AgTlSe (Pnma): theory against experiment

Entropy at 300 K
- calculated, PBEsol: 161.4 J/(K mol AgTlSe)
- measured: 173.9 J/(mol K) (standard entropy, 298 K, EMF)

Formation energy
- calculated, PBE: -0.244 eV/atom
- calculated, optB86b-vdW: -0.232 eV/atom
- calculated, PBEsol: -0.212 eV/atom
- calculated, HSE06+D3: -0.287 eV/atom
- calculated, PET-MAD-S 1.6 (machine-learned potential): -0.329 eV/atom
- calculated, vdW-DF-cx: -0.221 eV/atom
- calculated, r2SCAN: -0.314 eV/atom
- calculated, HSEsol: -0.288 eV/atom
- calculated, r2SCAN+rVV10: -0.304 eV/atom
- calculated, PET-OMat-S (machine-learned potential): -0.254 eV/atom
- calculated, HSE06: -0.307 eV/atom
- measured: -74.3 kJ/mol, or -0.2567 eV/atom (formation enthalpy, 298 K, EMF)

Density
- calculated, optB86b-vdW: 8.92 g/cm³
- calculated, vdW-DF-cx: 9.14 g/cm³
- calculated, PBE: 8.528 g/cm³
- calculated, HSE06+D3: 9.33 g/cm³
- calculated, HSE06: 8.634 g/cm³
- calculated, r2SCAN+rVV10: 8.99 g/cm³
- calculated, HSEsol: 9.14 g/cm³
- calculated, r2SCAN: 8.74 g/cm³
- measured: 8.93 g/cm³ (TiNiSi type, X-ray diffraction)

Volume
- calculated, HSEsol: 23.7 Å³/atom
- calculated, PET-OMat-S (machine-learned potential): 25.33 Å³/atom
- calculated, HSE06+D3: 23.21 Å³/atom
- calculated, PBE: 25.39 Å³/atom
- calculated, LDA: 22.82 Å³/atom
- calculated, r2SCAN+SOC: 24.64 Å³/atom
- calculated, HSE06: 25.08 Å³/atom
- calculated, r2SCAN+rVV10: 24.09 Å³/atom
- calculated, PBEsol: 23.38 Å³/atom
- calculated, vdW-DF-cx: 23.69 Å³/atom
- calculated, r2SCAN: 24.77 Å³/atom
- calculated, optB86b-vdW: 24.28 Å³/atom
- calculated, PET-MAD-S 1.6 (machine-learned potential): 25.02 Å³/atom
- calculated, PET-OMAD-S (machine-learned potential): 23.4 Å³/atom
- measured: 25.11 Å³/atom (diffraction)